Compound & Symmetry & Functional & Vibrational entropy (50 K) [J/(mol K)] & Vibrational entropy (100 K) [J/(mol K)] & Vibrational entropy (200 K) [J/(mol K)] & Vibrational entropy (298 K) [J/(mol K)] & Vibrational entropy (600 K) [J/(mol K)] & Vibrational entropy (1000 K) [J/(mol K)] & lab value \\
\hline
Sr$_5$SeS$_4$ & C2/m, monoclinic & r²SCAN+rVV10 & 33 & 118 & 256 & 348 & 518 & 644 & - \\
Li$_4$FeN$_2$ & P$\bar{1}$, triclinic & DFT (r2SCAN) & 4.9 & 23.1 & 72.8 & 119.0 & 222.6 & 307.3 & - \\
Zn(NO3)2 & R-3 & DFT (r2SCAN) & 14.4 & 51.3 & 117.0 & 167.4 & 280.8 & 380.7 & - \\
CaZn2Si2O7·H2O & Aea2 & DFT (r2SCAN) & 15 & 60 & 159 & 244 & 441 & 609 & - \\
MgCd$_3$Te$_4$ & P$\bar{4}$3m, cubic & r²SCAN+rVV10 & 77.6 & 166.4 & 285.6 & 360.8 & 497.6 & 599.2 & - \\
ilmenite-type MgMnO$_3$ & - & r²SCAN+U & 1.0 & 9.0 & 37.0 & 67.0 & 138.5 & 198.5 & - \\
K$_2$ZrGe$_2$O$_7$ & C2/c, monoclinic & DFT (r2SCAN) & 23 & 78 & 185 & 270 & 449 & 594 & - \\
Sn2GeF6 & P-1 & DFT (r2SCAN) & 47.7 & 117.0 & 225.9 & 302.4 & 450.9 & 563.4 & - \\
Nd$_3$Si$_2$S$_8$I & C2/c, monoclinic & DFT (r2SCAN) & 53 & 150 & 309 & 427 & 654 & 829 & - \\
Ca2ZnHfS5 & Cmc21 & DFT (r2SCAN) & 27.9 & 88.2 & 197.1 & 276.3 & 425.7 & 539.1 & - \\
Cs$_3$ZnCl$_5$ & I4/mcm, tetragonal & r²SCAN+rVV10 & 90.0 & 195.3 & 330.3 & 414.9 & 568.8 & 683.1 & - \\
InMoSbO6 & P42nm & DFT (r2SCAN) & 7.2 & 35.1 & 101.7 & 162.0 & 296.1 & 405.0 & - \\
SnGeVO$_6$ & P4$_2$nm, tetragonal & r²SCAN+U & 4.5 & 24.3 & 81.0 & 136.8 & 266.4 & 374.4 & - \\
monoclinic Cr$_3$Te$_4$ & - & r²SCAN+rVV10 & 34.3 & 100.8 & 201.6 & 266.7 & 386.4 & 474.6 & Cr0.4286Te0.5714 (alloy, C2/m): standard entropy 41.87 J/(mol K) (298.15 K, heat capacity measured from 5 to 350 K) \\
ZnAs$_2$O$_4$ & P4$_2$/mbc, tetragonal & DFT (r2SCAN) & 14.7 & 46.9 & 107.8 & 157.5 & 263.9 & 349.3 & - \\
MnP-type PdSn & - & DFT (r2SCAN) & 10.6 & 31.6 & 61.4 & 80.2 & 114.6 & 140.0 & - \\